Calculated properties

* GeSb2Te4 in R3m: DFT (LDA) lowest optical phonon at the zone centre (negative if imaginary) 39.14 cm⁻¹
* AuAg₃Pd₂ in No. 65: DFT (r2SCAN) (remark: metallic, and in good metals electrons carry most of the heat) bulk over shear modulus 3.62, longitudinal sound speed 3.87 km/s, transverse sound speed 1.74 km/s, mean sound speed 1.96 km/s, Debye temperature 230 K, minimum lattice thermal conductivity 0.63 W/(m K)
* antiperovskite InLa₃C: DFT (r2SCAN) band centre from the Fermi level (filled shells, In 5p) -0.80 eV, electrons per atom (filled shells, C 2p) 3.1, band centre from the Fermi level (filled shells, C 2p) -1.62 eV
* Li₂Te in No. 194, (101̄1) surface plane: DFT (r2SCAN) surface energy 0.15 J/m²
* MgGeN₂ in No. 8, Va_Mg, Wyck. 2a, frac. coords. 0.25 0 0.75: r²SCAN with HSE06 band edges (remark: further charges may be stable) unpaired electrons (charge +2) 0.00, unpaired electrons (charge 0) 2, unpaired electrons (charge -1) 1, unpaired electrons (charge -2) 0.00
* AlGa₂NAs₂ in No. 119, pressurized to 10 GPa: SOGGA11 volume 16.9 Å³ per atom
* Pb2EuAl3O8 in Pn-3m: DFT (r2SCAN) gap slope with pressure 12.8 meV/GPa, calculated gap slope with log volume -1.32 eV, calculated least direct gap slope with log volume -1.47 eV, log moment slope with log volume 0.14, hydrostatic bulk modulus 103 GPa
* Rh₂FeLiO₅ in No. 11: r²SCAN+U largest atomic moment 3.30 μB, magnetisation 0.00 T
* CdNb2O6 in C2/m: DFT (r2SCAN) lowest optical phonon at the zone centre (negative if imaginary) 89.26 cm⁻¹
* LaCaS₂ in No. 166: PET-OMat-S (machine-learned potential) lowest optical phonon at the zone centre (negative if imaginary) 135.1 cm⁻¹
* BiBa₂Br in No. 166, -1% (0001) biaxial strain: hybrid DFT (HSE06) calculated band gap 1.41 eV
* L12 In₃Yb: DFT (r2SCAN) lattice constant a 4.604 Å [expt.: a = 4.616 Å (diffraction)]
* NiTlCs₂OF₅ in No. 107: r²SCAN+U Neel temperature 35 K, mean field temperature 46 K, Curie Weiss temperature -51 K, magnon bandwidth 12 meV, fastest magnon speed 7.9 km/s, slowest magnon speed 5.8 km/s
* C₁₇H₁₃CuN₃O₆ in No. 5: hybrid DFT (HSE06) calculated band gap 3.51 eV
* InAu₃Ni in No. 107, -1% (100) biaxial strain: DFT-PBEsol volume 16.5 Å³ per atom
* MgCaGeO₄ olivine, for T = 300 K: DFT (r2SCAN) lattice thermal conductivity 6.8 W/(m K), isotopically pure lattice thermal conductivity 6.9 W/(m K), lattice thermal conductivity in 100 nm grains 4.4 W/(m K), lattice thermal diffusivity 2.8 mm²/s, isochoric heat capacity 2.43 MJ/(m³ K), heat capacity weighted anharmonic linewidth percent of frequency 1.6
* HfAgNaF₆ in No. 163: DFT (r2SCAN) electron density of states mass 0.66 m_e, effective density of conduction states at 300 K 1.3e+19 per cm³, distance to the next conduction band 1.21 eV, hole mass 14 m_e, hole density of states mass 16 m_e, effective density of valence states at 300 K 1.7e+21 per cm³
* Cs2SrThO4 in P2/m: DFT (r2SCAN) electron mass (along b) 0.37 m_e, electron mass (at 12° from the normal to the bc plane) 0.61 m_e, electron mass (at 12° from c) 0.99 m_e
* CaC₂O₂N₂ in No. 161, electron carriers: r²SCAN+SOC Seebeck coefficient at 900 K (doping 1e+18 per cm³) -801 μV/K, Seebeck coefficient at 900 K (doping 1e+19 per cm³) -603 μV/K, Seebeck coefficient at 900 K (doping 1e+20 per cm³) -404 μV/K, Seebeck coefficient at 900 K (doping 1e+21 per cm³) -204 μV/K
* SnF₄ in No. 15: PET-MAD-S 1.6+D3(BJ) (machine-learned potential) volume 11.0 Å³ per atom [expt.: SnF4 (I4/mmm): volume = 13.01 Å³/atom (diffraction)]
* In₂Ba₃Ge₂ in No. 71: DFT (r2SCAN) field gradient Vzz (In) -2.49 ×10²¹ V/m², field gradient's asymmetry (In) 0.48, quadrupole coupling size (In) 46.4 MHz, highest NQR line (In) 7.59 MHz, field gradient Vzz (Ge) -5.62 ×10²¹ V/m², field gradient's asymmetry (Ge) 0.60
* Bi₂TmO₄Br in No. 123: DFT (r2SCAN) volume 17.1 Å³ per atom [expt.: volume = 16.95 Å³/atom (diffraction)]
* Sn₄ZnPt₃Y₂ in No. 115: DFT (r2SCAN) field gradient Vzz (Y) 4.16 ×10²¹ V/m², field gradient's asymmetry (Y) 0.02, field gradient Vzz (Zn) -2.32 ×10²¹ V/m², field gradient's asymmetry (Zn) 0.00, quadrupole coupling size (Zn) 6.85 MHz, highest NQR line (Zn) 2.06 MHz
* NbZn2 in I4/mmm: WC calculated band gap 0.00 eV